DFT (PBEsol) run on GaAlPSb [P3m1, trigonal] finished: lowest optical phonon at the zone centre (negative if imaginary) = 59.76 cm⁻¹, mean linear thermal expansion coefficient at 300 K = 4.129 10⁻⁶/K, thermal expansion coefficient across the c axis at 300 K = 4.309 10⁻⁶/K, thermal expansion coefficient along the c axis at 300 K = 3.770 10⁻⁶/K, mean Grüneisen parameter at 300 K = 0.532, heat capacity at constant pressure at 300 K = 90.20 J/(mol K)
PET-OMAD-S (machine-learned potential) run on fluorite CdF2 [Fm-3m, cubic], at 10 GPa finished: lowest optical phonon at the zone centre (negative if imaginary) = 270.5 cm⁻¹, mean linear thermal expansion coefficient at 300 K = 10.91 10⁻⁶/K, mean Grüneisen parameter at 300 K = 1.716, heat capacity at constant pressure at 300 K = 66.36 J/(mol K), entropy at 298.15 K = 75.30 J/(mol K); vs lab value: CdF2 (Fm-3m) at ambient pressure: linear thermal expansion coefficient = 21.3 10⁻⁶/K (295 K, X-ray diffraction), Grüneisen parameter = 2.45, heat capacity = 66 J/(mol K) (298 K), standard entropy = 77.4 J/(mol K) (single crystal, 298 K)
DFT (PBEsol) run on cubic PbF2, at 5 GPa finished: lowest optical phonon at the zone centre (negative if imaginary) = 142.4 cm⁻¹, mean linear thermal expansion coefficient at 300 K = 14.95 10⁻⁶/K, mean Grüneisen parameter at 300 K = 1.865, heat capacity at constant pressure at 300 K = 71.73 J/(mol K), entropy at 298.15 K = 102.81 J/(mol K); vs lab value: PbF2 (Fm-3m) at ambient pressure: linear thermal expansion coefficient = 25.4 10⁻⁶/K (295 K, X-ray diffraction); PbF2 (beta, Fm-3m) at ambient pressure: standard entropy = 114.4 J/(mol K) (298.15 K); PbF2 (fluorite, Fm-3m) at ambient pressure: Grüneisen parameter = 2.08 (thermal expansion data); PbF2 (β, Fm-3m) at ambient pressure: heat capacity = 17.75 cal/(mol K) (298 K)
DFT (PBEsol) run on L12 TiZn3 finished: lowest optical phonon at the zone centre (negative if imaginary) = 141.5 cm⁻¹, mean linear thermal expansion coefficient at 300 K = 14.01 10⁻⁶/K, mean Grüneisen parameter at 300 K = 1.734, heat capacity at constant pressure at 300 K = 98.36 J/(mol K), entropy at 298.15 K = 133.76 J/(mol K)